Formula; Space group; Method; Remark; Heat of formation [eV per atom]; experiment
olivine-type CaMnGeO4; -; r²SCAN+U; -; -2.46; -
CsCuNiF5; Imma; r²SCAN+U; -; -2.35; -
CsRbSiTe3; P-1; PBEsol; -; -0.65; -
Cs3TeO3F3; R3, #146; PBEsol; -; -2.03; -
Y9Mg3C2; P-3m1, #164; r2SCAN; -; -0.23; -
CoAl2Se4; P2_1/m, #11; r²SCAN+rVV10; -; -0.78; -
Pt3AlO2; P-3m1, #164; r2SCAN; -; -1.43; -
Ba3OS2; P-3m1, #164; r2SCAN; -; -2.48; -
La3ZnAlSeS6; P2_1, #4; r²SCAN+rVV10; -; -2.01; -
HfNb3C3N; P4/mmm, #123; r2SCAN; -; -0.96; -
MgSnF6; Fm-3m, #225; r2SCAN; -; -3.17; -
Zr4AlC2Sb; P-6m2, #187; HSE06; -; -0.87; -
CePt; Cmcm, #63; PBE+D3; -; -0.96; formation enthalpy = -207.6 kJ/mol (298 K, high temperature calorimetry)
NbMoRh2Al4; P-4m2, #115; HSE06; -; -0.49; -
IrVSe4; Cm, #8; r²SCAN+rVV10; -; -0.64; -
MgCr2O4; Cmcm, #63; r²SCAN+U; -; -2.52; MgCr2O4 (Fd-3m): formation enthalpy = -418.54 kcal/mol (298 K)
LiCa2BiO; P4/mmm, #123; HSE06; -; -1.71; -
TiV5Fe6; Cmmm; r2SCAN; -; -0.09; -
LiTaIrGa; F-43m, #216; HSE06; -; -0.74; -
TiPd7; I4/mmm, #139; optB88-vdW; doubtful: it includes the strain energy of another functional's geometry; -0.38; -
SrAu4GaAl8; P4mm, #99; r2SCAN; -; -0.53; -
ordered BeZn2STe1.5Se0.5; C2, #5; r²SCAN+D3(BJ); doubtful: it includes the strain energy of another functional's geometry; -0.68; -
CoNb6; I4/mmm, #139; SevenNet-l3i5 (machine-learned potential); -; -0.03; -
CaPt2Zn2; I4/mmm, #139; r2SCAN; -; -0.77; -
Co2AuIn; P4/mmm, #123; PBEsol; -; 0.17; -
ordered Ge0.625Si0.375; P-4m2, #115; MACE-MPA-0 (machine-learned potential); -; 0.01; -
EuSe2; Immm, #71; PBEsol; -; -1.37; -
NaBaP3O9; P2_12_12_1, #19; PBEsol; -; -2.50; -
TaWSe2Te2; P3m1; rVV10; -; -0.32; -
Al4CO4; Cmc21; r2SCAN; -; -2.51; formation enthalpy = -2303 kJ/mol (powder, 298.15 K, vapour pressure measurements)
Cu2MoO4; P-1; r2SCAN; -; -1.39; -
Nb2CAs MAX phase; P63/mmc; r2SCAN; -; -0.75; -